{"compound": "pyrite-type RhS2", "method": "DFT-r2SCAN", "50 K vibrational entropy [J/(mol K)]": 4.5, "100 K vibrational entropy [J/(mol K)]": 20.4, "200 K vibrational entropy [J/(mol K)]": 54.0, "298 K vibrational entropy [J/(mol K)]": 79.5, "600 K vibrational entropy [J/(mol K)]": 129.0, "1000 K vibrational entropy [J/(mol K)]": 166.5}
{"compound": "tetragonal SrRh2SnSb", "space_group": "No. 129", "method": "DFT-r2SCAN", "energy above the ground-state hull [meV atom⁻¹]": 0.0, "cohesive energy per atom [eV atom⁻¹]": 4.45, "DOS at EF [per eV per atom]": 0.72, "band value of the electronic specific heat coefficient [mJ/(mol K²)]": 8.45, "crystal density [g cm⁻³]": 8.06, "DFT+SOC formation energy [eV atom⁻¹]": -0.744}
{"compound": "Ni3GaTe2", "system": "2D form", "method": "PBEsol+DMFT", "γ [mJ/(mol K²)]": 9.972}
{"compound": "trigonal ordered ZnSe0.5S0.5", "space_group": "No. 156", "method": "DFT-r2SCAN", "Cv(50 K) [J/(mol K)]": 14.0, "Cv(100 K) [J/(mol K)]": 29.4, "Cv(200 K) [J/(mol K)]": 42.4, "Cv(298 K) [J/(mol K)]": 46.2, "Cv(600 K) [J/(mol K)]": 49.0, "Cv(1000 K) [J/(mol K)]": 49.6}
{"compound": "rhombohedral TlLuTe2", "space_group": "No. 166", "method": "r²SCAN+rVV10", "50 K vibrational entropy [J/(mol K)]": 47.2, "100 K vibrational entropy [J/(mol K)]": 100.8, "200 K vibrational entropy [J/(mol K)]": 165.2, "298 K vibrational entropy [J/(mol K)]": 204.0, "600 K vibrational entropy [J/(mol K)]": 273.2, "1000 K vibrational entropy [J/(mol K)]": 324.0}
{"compound": "monoclinic ordered In0.5Ga0.5VO3", "space_group": "No. 12", "method": "PET-OMat, harmonic, on a structure that the potential relaxed and DFT didn't", "first phononic band gap edge ratio from a machine-learned interatomic potential (upper/lower, 1 when there is no gap)": 1, "zero-point energy from a machine-learned potential [meV atom⁻¹]": 66.5, "vibrational entropy at 298 K from a machine-learning potential [J/(mol K)]": 91.5}
{"compound": "tetragonal RhCu3Pd2", "space_group": "No. 123", "method": "PBEsol+DMFT", "γ [mJ/(mol K²)]": 21.054}
{"compound": "hexagonal AuZn15", "space_group": "No. 187", "method": "DFT-r2SCAN", "energy above the ground-state hull [meV atom⁻¹]": 8, "cohesive energy per atom [eV atom⁻¹]": 1.63, "DOS at EF [per eV per atom]": 0.16, "band value of the electronic specific heat coefficient [mJ/(mol K²)]": 6.1, "crystal density [g cm⁻³]": 8.56, "DFT+SOC formation energy [eV atom⁻¹]": -0.040}
{"compound": "monoclinic Mg2AuGa2", "space_group": "No. 12", "method": "DFT-r2SCAN", "energy above the ground-state hull [meV atom⁻¹]": 22, "cohesive energy per atom [eV atom⁻¹]": 2.82, "DOS at EF [per eV per atom]": 0.29, "band value of the electronic specific heat coefficient [mJ/(mol K²)]": 3.40, "crystal density [g cm⁻³]": 6.88, "DFT+SOC formation energy [eV atom⁻¹]": -0.332}
{"compound": "monoclinic RhCuTe4", "space_group": "No. 10", "method": "PBEsol+DMFT", "γ [mJ/(mol K²)]": 4.992}
{"compound": "MgTiIrGa", "space_group": "F-43m", "method": "DFT-r2SCAN", "50 K vibrational entropy [J/(mol K)]": 16.0, "100 K vibrational entropy [J/(mol K)]": 45.2, "200 K vibrational entropy [J/(mol K)]": 94.4, "298 K vibrational entropy [J/(mol K)]": 129.2, "600 K vibrational entropy [J/(mol K)]": 196.0, "1000 K vibrational entropy [J/(mol K)]": 246.0}
{"compound": "orthorhombic Cr3B4", "space_group": "No. 71", "method": "r²SCAN, quasi-harmonic to first order, at constant pressure, with the electrons' part, if any", "r2SCAN isobaric heat capacity at 300 K [J/(mol K)]": 118.3}
{"compound": "chalcopyrite MgSiN2", "space_group": "No. 122", "expt.": "MgSiN2 (Pna21): linear thermal expansion coefficient = 3.82 10⁻⁶/K (polycrystal, 300 K), heat capacity = 61.72 J/(mol K) (polycrystal, 300 K, adiabatic calorimetry)", "method": "DFT-r2SCAN", "softest optical mode frequency at q = 0 (negative if unstable) [1/cm]": 304.4, "average linear thermal expansion coefficient at 300 K [10⁻⁶/K]": 3.107, "Grüneisen parameter at 300 K": 0.743, "constant-pressure heat capacity at 300 K [J/(mol K)]": 60.36, "entropy at 298.15 K [J/(mol K)]": 43.08}
{"compound": "hcp Hf", "space_group": "P63/mmc", "expt.": "Sommerfeld coefficient = 2.15 mJ/(mol K²)", "method": "DFT-r2SCAN", "superconducting energy gap [meV]": 0.029, "superconducting London penetration depth [nm]": 54, "superconducting coherence length [nm]": 2600, "Sommerfeld constant γ including the electron-phonon factor (1 + λ) [mJ/(K² mol of formula units)]": 2.0, "N_↑(EF) + N_↓(EF) [per eV per atom]": 0.60, "ωp [eV]": 4.3}
{"compound": "Ti3AlC", "space_group": "Pm-3m", "method": "PBEsol+DMFT", "γ [mJ/(mol K²)]": 7.635}
{"compound": "hexagonal SrO", "space_group": "No. 194", "expt.": "SrO (Fm-3m): standard entropy = 54.4 J/(mol K) (298 K)", "method": "PET-OMAD-S (machine-learned potential)", "entropy at 298.15 K [J/(mol K)]": 54.52}
{"compound": "tetragonal Ta3N2", "space_group": "No. 139", "method": "PET-MAD, harmonic, at constant volume, on a structure that the potential relaxed and DFT didn't", "lattice specific heat Cv at 298 K (harmonic phonons, ML potential) [J/(mol K)]": 101.5}
{"compound": "tetragonal AgInTe2", "space_group": "No. 115", "method": "r²SCAN+rVV10", "Cv(50 K) [J/(mol K)]": 52.8, "Cv(100 K) [J/(mol K)]": 81.2, "Cv(200 K) [J/(mol K)]": 94.4, "Cv(298 K) [J/(mol K)]": 97.2, "Cv(600 K) [J/(mol K)]": 99.2, "Cv(1000 K) [J/(mol K)]": 99.6}
{"compound": "rhombohedral BaCo2(AsO4)2", "space_group": "No. 148", "method": "r²SCAN+U", "Cv(50 K) [J/(mol K)]": 47, "Cv(100 K) [J/(mol K)]": 113, "Cv(200 K) [J/(mol K)]": 198, "Cv(298 K) [J/(mol K)]": 244, "Cv(600 K) [J/(mol K)]": 298, "Cv(1000 K) [J/(mol K)]": 313}
{"compound": "orthorhombic YPd6Zn5", "space_group": "No. 65", "method": "DFT-r2SCAN", "energy above the ground-state hull [meV atom⁻¹]": 48, "cohesive energy per atom [eV atom⁻¹]": 3.63, "DOS at EF [per eV per atom]": 0.28, "band value of the electronic specific heat coefficient [mJ/(mol K²)]": 8.0, "crystal density [g cm⁻³]": 9.66}
{"compound": "tetragonal PdCuAu6", "space_group": "No. 123", "method": "DFT-r2SCAN", "energy above the ground-state hull [meV atom⁻¹]": 9, "cohesive energy per atom [eV atom⁻¹]": 3.62, "DOS at EF [per eV per atom]": 0.28, "band value of the electronic specific heat coefficient [mJ/(mol K²)]": 5.36, "crystal density [g cm⁻³]": 17.03, "DFT+SOC formation energy [eV atom⁻¹]": -0.066}
{"compound": "Na2MgMnF6", "space_group": "P21/m", "method": "a learned potential, harmonic, at constant volume, on a structure that the potential relaxed and DFT didn't", "lattice specific heat Cv at 298 K (harmonic phonons, ML potential) [J/(mol K)]": 216}
{"compound": "Nb5Ir4Zn", "space_group": "P4/mmm", "method": "DFT-r2SCAN", "cohesive energy per atom [eV atom⁻¹]": 6.69, "DOS at EF [per eV per atom]": 0.79, "band value of the electronic specific heat coefficient [mJ/(mol K²)]": 18.5, "crystal density [g cm⁻³]": 13.58, "DFT+SOC formation energy [eV atom⁻¹]": -0.479}
{"compound": "cubic TaMn2Si", "space_group": "No. 225", "system": "(110) slab, 6.2 Å film", "method": "PBEsol+DMFT", "γ [mJ/(mol K²)]": 37.920}